Simulation summary

When MgB4 (Pnma) is measured, the volume is 9.04 Å³/atom (diffraction). r²SCAN+rVV10 predicts that orthorhombic MgB<sub>4</sub> (Pnma) has an atomic volume of 9 Å3/atom.
r²SCAN+rVV10 gives monoclinic Y<sub>2</sub>ZnNiSe<sub>5</sub> (C2/m) an atomic volume of 25 Å3/atom.
r2SCAN gives tetragonal TiCr<sub>2</sub>Ir<sub>3</sub> (P4/mmm) an atomic volume of 14 Å3/atom.
r²SCAN+rVV10 predicts that triclinic C<sub>14</sub>H<sub>12</sub>MnN<sub>2</sub>O<sub>4</sub>S (P-1) has an atomic volume of 10 Å3/atom.